DFT results

r²SCAN+rVV10 run on HgSb₂F₁₂ (P1̄) finished: volume per atom = 14.0 A^3/atom
r²SCAN+rVV10 run on HoAl₃Cl₁₂ (P3₁12) finished: volume per atom = 29.4 A^3/atom
SCAN+rVV10 run on ordered RbLiZn₀.₅Cd₀.₅Se₂ (C222) finished: volume per atom = 25.0 A^3/atom
rVV10 run on carbon tetrabromide (I4̄2m) finished: volume per atom = 28.7 A^3/atom; vs expt.: CBr4 (C2/c): volume 31.88 Å³/atom (diffraction)
r²SCAN+rVV10 run on CsHg₅Cl₁₁ (C2/m) finished: volume per atom = 27.7 A^3/atom; vs expt.: volume 28.81 Å³/atom (diffraction)
PET-OMAD-S (machine-learned potential) run on CaIn₄Sb₂ (R3̄m) finished: volume per atom = 26.8 A^3/atom
r²SCAN+U run on BeCr2O4 (Pnma) finished: volume per atom = 9.1 A^3/atom
GGA-PBEsol run on NbRuO₄ (Pmn2₁), 2/2 SL finished: volume per atom = 11.1 A^3/atom
rSCAN run on Na₂AsF₅ (I4mm) finished: volume per atom = 13.2 A^3/atom
PET-OMat-S (machine-learned potential) run on chalcopyrite zinc silicon nitride, (110) in-plane biaxial strain of +1% finished: volume per atom = 10.7 A^3/atom
N12 run on ordered Cd₀.₂Zn₀.₈Se₀.₆Te₀.₄ (R3m) finished: volume per atom = 25.9 A^3/atom
optB88-vdW run on TaSn₃S₅Se₃ (Pm) finished: volume per atom = 24.9 A^3/atom
r2SCAN meta-GGA run on Mg₄InGa₂ (R3̄m) finished: volume per atom = 21.4 A^3/atom
r2SCAN meta-GGA run on Pt₅Ga (C2/m) finished: volume per atom = 15.1 A^3/atom
r2SCAN meta-GGA run on K₂NaAlO₃ (C2/m) finished: volume per atom = 15.7 A^3/atom
r2SCAN meta-GGA run on CoNi2Zn (P4/mmm) finished: volume per atom = 11.1 A^3/atom